First-principles data

NdTaO<sub>4</sub> (neodymium tantalate) (P2<sub>1</sub>/c, #14) by r2SCAN+rVV10 → theoretical density 8.22 g/cm³, energy above the lowest-energy combination of other phases 17 meV/atom
orthorhombic tridymite (silica) (C222<sub>1</sub>, #20), +2% uniaxial strain along [010] by PBE+D3 → average electron effective mass 0.56 m₀; vs experimental value: SiO2 (amorphous): electron mass = 0.5 m_e (film, tunnelling effective mass, thermally grown thin oxide, Fowler-Nordheim tunnelling)
NaYS2 (R-3m), at 1 GPa by PBEsol → elastic tensor component C<sub>33</sub> 73.86 GPa, elastic tensor component C<sub>44</sub> 30.33 GPa, VRH Poisson's ratio 0.237, longitudinal sound velocity v<sub>l</sub> (polycrystalline) 5.404 km s⁻¹, polycrystalline shear wave velocity 3.171 km s⁻¹, Θ<sub>D</sub> (elastic) 375.6 K
w-BN (P63mc), +1.5% shear strain between [11-20] and [0001] by WC → calculated minimum direct band gap 8.217 eV; vs experimental value: BN (hexagonal (layered), P63/mmc): smallest direct gap = 6.42 eV (film, 300 K, photocurrent excitation spectroscopy)
AgNbO<sub>3</sub> (silver niobate) (Cmcm, #63) by r2SCAN → average volume per atom 12 A^3/atom; vs experimental value: AgNbO3 (Pbcm): volume = 12.15 Å³/atom (292 K, diffraction)
NaSbF6 (Fm-3m) by the RPA on the volume (on PBEsol's orbitals) → RPA equilibrium volume 17.99 A^3/atom; vs experimental value: volume = 17.13 Å³/atom (diffraction)
Nb2FeB2H (P4/mbm) by r2SCAN → net magnetic moment μ 0.0 μ_B/atom
Li<sub>3</sub>PtGe (P-6, #174) by r2SCAN → average volume per atom 15 A^3/atom